Calculated properties

In the lab, KInSe2 (C2/c) shows an optical gap of 2.71 eV (at an unstated temperature, from a Tauc plot of absorption, on a film). With DFT-PBEsol, we obtain for tetragonal KInSe2 in I4/mcm, #140 a computed Eg of 1.67 eV. With DFT (LDA), we obtain for rutile-type OsO2 a frequency of the lowest Γ-point optical mode (negative values denote imaginary frequencies) of 156.9 cm⁻¹. Calculations on tetragonal ordered In0.5Sc0.5N in P-4m2, #115 with revPBE yield a bulk elastic modulus of 121 GPa. With DFT-r2SCAN, we obtain for hexagonal Pt2ZrAl (10-12) in P63/mmc, #194 a surface energy of 1.97 J m-2.